{"formula": "hexagonal GaPdSc", "sg": "P6_3/mmc, #194", "xc": "HSE06", "theoretical E_gap [eV]": 0.00}
{"formula": "orthorhombic Ga2Te5", "sg": "Cmc2_1, #36", "case": "+1.6% uniaxial deformation along [100], cell otherwise fixed", "xc": "HSE06+D3", "theoretical E_gap [eV]": 1.22, "expt.": "Ga2Te5 (I4/m): smallest direct gap = 1.36 eV (film, optical absorption corrected for scattering)"}
{"formula": "tetragonal Zn5TiHf4", "sg": "P4/mmm, #123", "case": "(101) face, 12.6-Å-thick slab", "xc": "HISS", "theoretical E_gap [eV]": 0.00}
{"formula": "TiSb3(PO4)6", "sg": "R3", "xc": "r2SCAN+U", "theoretical E_gap [eV]": 0.47}